DFT results

Compound & Space group & System & Theory & Result & observed \\
\hline
LiB$_{13}$C$_{2}$ & #74 & (010)-oriented surface, top layer half a layer of LiB, then B, from the bulk band edges & DFT-HSE06 & surface electron affinity (EA) 2.14 eV & - \\
CoPTe & #29 & - & DFT-r2SCAN & shear modulus G 102 GPa; Young's modulus of elasticity 239 GPa; Poisson's ratio σ 0.18; crystal density 7.21 g cm⁻³; bulk modulus B 123 GPa; elastic anisotropy (universal index) 0.19 & - \\
Al$_{2}$Co$_{3}$Si$_{3}$O$_{12}$ garnet & - & - & r2SCAN+U and HSE06 & low-frequency dielectric constant 17.3 & - \\
Sn$_{6}$CuCo & #148 & - & DFT-r2SCAN & mean atomic volume 23.1 A^3/atom & - \\
Zn$_{2}$Ir$_{2}$Co$_{2}$TaHf & #115 & - & DFT-r2SCAN & maximum integrated spin magnetization within an atomic sphere 1.36 Bohr magnetons; ΔE (lowest non-altermagnetic order minus lowest altermagnetic order) -2.1 meV per magnetic atom & - \\
ZnRu$_{2}$Si$_{2}$ & #127 & - & DFT-r2SCAN & unscreened plasma energy of the conduction electrons 4.85 eV; smallest eigenvalue of the unscreened plasma frequency tensor 4.73 eV; ħω of the lowest plasmon 21.14 eV; fraction of incident sunlight absorbed by an opaque specimen 48 %; daylight transmission at 10 nm thickness 40 %; spectral width of the indefinite-permittivity range 0.00 eV & - \\
CdKCO$_{3}$F & #187 & - & DFT-r2SCAN & lattice parameter along the a axis 5.052 Å; lattice parameter c 4.436 Å; crystal density 3.904 g cm⁻³; average nearest-neighbor distance ⟨d$_{NN}$⟩ 1.763 Å; shortest F–X distance (X in the first shell) 2.218 Å; first-shell F bond distance (max.) 2.218 Å & a = 5.129, c = 4.428 Å (hexagonal KCaCO3F-type, 300 K, powder XRD) \\
L12 Ni$_{3}$Ti & - & - & DFT-PBEsol & mean magnitude of the group velocity on the Fermi surface 1.906 10⁵ m/s; structural energy difference relative to the P63/mmc form 17.27 meV atom⁻¹ & - \\
Pt$_{4}$Pd$_{2}$Y$_{2}$B & #139 & - & DFT-r2SCAN & single-crystal elastic constant C11 198 GPa; single-crystal elastic constant C12 183 GPa; single-crystal elastic constant C13 146 GPa; single-crystal elastic constant C33 231 GPa; single-crystal elastic constant C44 -1.0 GPa; single-crystal elastic constant C66 42.1 GPa & - \\
ordered W$_{0.5}$Mo$_{0.5}$O$_{3}$ & #160 & - & r2SCAN+SOC & r2SCAN band gap with spin-orbit coupling 2.25 eV & - \\
AuMnRbS$_{2}$ & #67 & - & r2SCAN+rVV10 & enthalpy of formation -1.00 eV atom⁻¹ & - \\
P4/mmm CoPt(101) on Pnma FeB(001) & - & - & r2SCAN+rVV10 & work of separation (WoS) 3.97 J/m2; minimum interfacial distance 2.06 Å; contact potential difference Φ(CoPt) − Φ(FeB) 0.473 eV & - \\
AlZrC$_{2}$ & #123 & - & r2SCAN-L & calculated VBM–CBM gap 0.00 eV & - \\
Mn6TiO12 & P-1 & - & DFT-HSE06 & calculated VBM–CBM gap 1.86 eV & - \\
PtIr$_{2}$NiLa$_{6}$ & #146 & - & DFT-r2SCAN & L* 73; CIE a* 1; color parameter b* -1; C*$_{ab}$ 1 & - \\
V$_{6}$MgGe$_{6}$ & #191 & - & DFT-r2SCAN & incompressibility 144 GPa & - \\